Compound & Symmetry & System & Method & Remark & Result & experiment \\
\hline
K$_{2}$PaS$_{6}$U & P4/mmm, no. 123 & - & r2SCAN+rVV10 & - & formation energy from the elements -1.7 eV atom⁻¹ & - \\
NiPd$_{4}$V & C2/m, no. 12 & - & r²SCAN & - & atomic volume 14 Å³ per atom & - \\
Al$_{4}$Ni$_{3}$Rh & P4/mmm, no. 123 & - & r²SCAN & - & cell parameter a 2.905 Å; c-axis lattice parameter 11.51 Å; ρ$_{calc}$ 6.617 g/cm3; average nearest-neighbor distance 2.495 Å; minimum interatomic distance 2.481 Å & - \\
Hf$_{2}$ZnZr & P4mm, no. 99 & - & r²SCAN & - & ρλ along the worst axis 22.6 ×10⁻¹⁶ Ω m² & - \\
PtRh$_{4}$Ti$_{5}$ & P4/mmm, no. 123 & - & PET-OMat-S (machine-learned potential) & without LO-TO splitting & ω$_{max}$(Γ) 275 cm^-1 & - \\
cubic MnSe(100)/tetragonal Ga$_{2}$AsP(001) [zincblende (100)] & - & - & r2SCAN+rVV10 & - & separation work 1.17 J/m^2; shortest nearest-neighbor distance across the interface 2.58 Å; dipole-induced potential shift at the interface -0.52 eV & - \\
Mo3N4 & P21/c & - & r²SCAN & - & atomic volume 11 Å³ per atom & - \\
CuPd2Te2 & Ibam & - & HSE06 & - & computed E$_{gap}$ 0.0 eV & - \\
AsFeP & Pmn2$_{1}$, no. 31 & temperature: 900, bands: hse06, carriers: holes, doping: 19 & strained cells' levels (r2SCAN, without spin-orbit coupling) & - & hole deformation potential Ξ$_{h}$ 1.2 eV & - \\
Ta2W2MoN5 & P3m1 & +2.4% uniaxial strain along [0001] & GGA-PBEsol & - & electronic density of states near the Fermi level (within about 0.2 eV) 0.415 states/eV per atom; energy difference ΔE with respect to the unstrained lattice 10.75 meV/atom; longitudinal stress in uniaxial tension (+) or compression (−) 14.51 GPa & - \\
amorphous O$_{66.67}$Hf$_{33.33}$ & - & chlorine at an interstitial site ($\mathrm{Cl_{i}}$) & HSE06 & this method failed its lab check; a learned potential made the glass & σ[ε(+1/0)] over sites, level referenced to the VBM 0.31 eV; σ[ε(0/-1)] over sites, level referenced to the VBM 0.18 eV; σ[ε(+1/-1)] over sites, level referenced to the VBM 0.20 eV & - \\
Mn4RhS8 & R3m & temperature: 300 & Boltzmann equation in r2SCAN & without scattering by electrons or spins; metallic, and in good metals electrons carry most of the heat; the lattice part leaves out scattering by electrons, so may be too high & average lattice thermal conductivity at 300 K (r2SCAN) 4.82 W/mK; 300 K lattice thermal conductivity (LTC) in the lowest-κ direction from r2SCAN Boltzmann transport calculations 4.46 W/mK; κ$_{L}$ anisotropy (max/min) at 300 K from the r²SCAN phonon BTE 1.24 & - \\
BaP$_{2}$Rh$_{2}$ & C2/c, no. 15 & - & r²SCAN & - & elastic stiffness C11 178 GPa; elastic stiffness C12 93.8 GPa; elastic stiffness C13 79.3 GPa; elastic stiffness C22 153 GPa; elastic stiffness C23 110 GPa; elastic stiffness C33 178 GPa & - \\
C$_{4}$H$_{6}$O$_{7}$Sr & P2$_{1}$, no. 4 & - & r2SCAN+rVV10 & - & constant-volume specific heat (Cv, 298 K) 0.833 kJ/(kg K) & - \\
diamond-cubic Ge & Fd-3m & Mo on Ge's site & r2SCAN with HSE06 band edges & further charges may be stable & (−/0) CTL above the VBM 0.66 eV; (−/0) CTL below the CBM 0.11 eV & - \\
IrNbTa$_{2}$ & Fm$\bar{3}$m, no. 225 & - & r2SCAN+SOC & - & formation energy from the elements -0.5 eV atom⁻¹ & - \\
In3CrO6 & Ia-3 & - & r²SCAN & - & maximum atomic magnetic moment μ$_{max}$ 2.49 Bohr magnetons; magnetic polarization J 0.00 T; lowest energy among non-FM spin configurations, referenced to FM -3 meV per magnetic atom & - \\
Co2HfAl & Fm-3m & (100) surface, ending in half a plane of Co over HfAl & r²SCAN & - & surface relaxation Δz of the outer Co atoms (relative to the slab center, outward positive) -0.20 Å & - \\
rock-salt rubidium chloride & Fm$\bar{3}$m, no. 225 & - & BLYP & - & effective isotropic shear modulus μ 7.36 GPa; aggregate Young's modulus 18.5 GPa; Poisson's ratio (polycrystalline average) 0.257; second-order elastic constant C$_{11}$ 27.8 GPa; second-order elastic constant C$_{12}$ 5.2 GPa; second-order elastic constant C$_{13}$ 5.2 GPa & shear modulus 7.8 GPa, Young's modulus 21 GPa (cubic, polycrystal, 293 K), Poisson's ratio 0.297 (isotropic average of measured elastic constants), C11 36.3 GPa (rock salt, single crystal), C12 6.45 GPa (300 K) \\
BaCuS$_{3}$Ti & Cmcm, no. 63 & at 300 kelvin & r²SCAN & - & phonon thermal conductivity (κ$_{ph}$) 3.1 W/mK; k$_{L}$ (no isotope scattering) 3.2 W/mK; lattice contribution to the thermal conductivity with 100 nm grains 2.4 W/mK; lattice contribution to the thermal diffusivity 1.7 mm²/s; volumetric heat capacity at constant volume 1.87 MJ/(m³ K); anharmonic phonon linewidth as a percentage of phonon frequency (weighted by heat capacity) 2.1 & - \\
FeTi$_{4}$ & I4/m, no. 87 & - & EAM (force field) & without LO-TO splitting & ω$_{max}$(Γ) 301 cm^-1 & - \\
1T-platinum(IV) sulfide & P$\bar{3}$m1, no. 164 & - & r²SCAN & - & constant-volume temperature coefficient of the bandgap at 300 K -0.31 meV/K; electron-phonon zero-point renormalization of the band gap (fixed lattice) -50 meV; fixed-lattice el-ph ΔE$_{g}$(300 K) including ZPR -114 meV & - \\
FeGe$_{2}$LaMn & I$\bar{4}$m2, no. 119 & - & r²SCAN & - & La 5d PDOS at E$_{F}$ (states/eV/La atom) 0.23; La 4f PDOS at E$_{F}$ (states/eV/La atom) 0.034; Mn 3d PDOS at E$_{F}$ (states/eV/Mn atom) 0.18; Fe 3d PDOS at E$_{F}$ (states/eV/Fe atom) 0.32; Ge 4s PDOS at E$_{F}$ (states/eV/Ge atom) 0.007; Ge 4p PDOS at E$_{F}$ (states/eV/Ge atom) 0.085 & - \\
Nb$_{2}$S$_{5}$Te$_{3}$W$_{2}$ & Cm, no. 8 & bromine incorporated on the sulfur sublattice (BrS) (site 2 of 5), substitution level 1/10 & BEEF-vdW & doubtful: the cells may differ in a second way, such as a distortion that only some of them made, so their differences needn't come from the stated change & electronic density of states near the Fermi level (within about 0.4 eV) 0.374 states/eV per atom & - \\
FeGa$_{3}$Rh$_{4}$ & P4/mmm, no. 123 & - & r²SCAN & - & total magnetic moment per atom 0.0 μB/atom & - \\
HfN$_{2}$Zn & I$\bar{4}$2d, no. 122 & - & WC & - & formation energy from the elements -1.3 eV atom⁻¹ & - \\
Co$_{2}$FeTi & Fm$\bar{3}$m, no. 225 & - & r²SCAN & - & atomic volume 12 Å³ per atom & - \\
Cu$_{2}$MoO$_{5}$ & C2/m, no. 12 & at 300 kelvin & r²SCAN & - & phonon thermal conductivity (κ$_{ph}$) 1.9 W/mK; k$_{L}$ (no isotope scattering) 1.9 W/mK; lattice contribution to the thermal conductivity with 100 nm grains 1.6 W/mK; lattice contribution to the thermal diffusivity 0.79 mm²/s; volumetric heat capacity at constant volume 2.40 MJ/(m³ K); anharmonic phonon linewidth as a percentage of phonon frequency (weighted by heat capacity) 5.8 & - \\
V2Ni9Sn & P4/mmm & - & r²SCAN & - & total magnetic moment per atom 0.1 μB/atom & - \\
AuGaI$_{4}$ & I$\bar{4}$, no. 82 & - & HSE06 & - & computed E$_{gap}$ 2.9 eV & - \\
IO$_{6}$PbSc & P312, no. 149 & - & HSE06 & - & computed smallest valence-to-conduction band gap at the same k-point 3.556 eV; m$_{h}$* (harmonic average over directions) 0.659 mₑ & - \\
As$_{4}$Hg$_{3}$O$_{8}$ & P2$_{1}$/c, no. 14 & - & r2SCAN+rVV10 & - & atomic volume 19 Å³ per atom & - \\